compound, space group, case, expt., method, remark, result
Li5IO6, #12, "species: O2, start: crystal", -, PBE, -, decomposition energy per O2 released 2.43 eV per molecule; first-stage gravimetric O2 release capacity 24.8 %
antiperovskite La3PbC, -, -, -, r2SCAN, -, ρ 7.34 g/cm3; decomposition energy (negative if stable) -48 meV/atom; cohesive energy per atom 5.03 eV per atom; density of states at the Fermi level 0.49 per eV per atom
Zr2OSe3, #166, -, -, HSE06, -, computed bandgap energy 0.87 eV
LaCrC2, #38, "double counting: fixed, kelvin: 600", -, "PBEsol+DMFT at 600 K with a fixed double counting, paramagnetic", -, computed paramagnetic-phase band gap from dynamical mean-field theory 0.0 eV; m*/m_band (DMFT) 3.2; Sommerfeld parameter γ per f.u. in dynamical mean-field theory (DMFT) 31.3 mJ/(mol K²); long-time μ_loc (DMFT) 1.7 μB; DMFT instantaneous local magnetic moment 2.57 μB
PtO2, P63mc, "sheet, 3 layers", "PtO2 (P-3m1): band gap 1.8 eV (nanostructure, quoted from Jin et al.)", PBE0@PBE, -, computed bandgap energy 3.70 eV
antifluorite dipotassium telluride, -, -, -, WC, -, effective mass of electrons 0.29 m₀
BeTiO3, Cmcm, -, -, HSE06, -, formation energy from the elements -2.87 eV per atom
ScGa3O6, R3, -, -, MS2, doubtful: it includes the strain energy of another functional's geometry, formation energy from the elements -2.30 eV per atom
CrPCl, -, "sheet, two layers, turned 180°, P over P", -, r²SCAN+rVV10, -, largest local spin magnetic moment μ_spin 2.725 μB
Zr5SiSb3, P63/mcm, -, -, r2SCAN, -, ρ 7.47 g/cm3; cohesive energy per atom 5.42 eV per atom; density of states at the Fermi level 0.42 per eV per atom
Zr2Bi, #59, -, -, PBE, -, shear modulus G 14 GPa; Young's modulus 41 GPa
MgZnGa6, #225, -, -, PBEsol with the coupling to phonons, -, Sommerfeld coefficient 11.38 mJ/(mol K²)
ordered Cs0.75Rb0.25Te, #6, -, -, HSE06, -, computed bandgap energy 1.79 eV
HI, P42/n, -, HI (phase not stated): density 3.58 g/cm³ (corrected to 0 K), r²SCAN+rVV10, -, ρ 3.81 g/cm3; cohesive energy per atom 1.88 eV per atom
YPtAs, #194, element: As, -, "r²SCAN, initial state alone", -, mean initial-state EB(As 3d5/2) 40.93 eV; initial-state ΔEB of As 3d5/2 (max − min over sites) 0.00 eV
LiNiRuGe, #62, -, -, PBEsol, -, cell volume per atom 11.8 Å^3/atom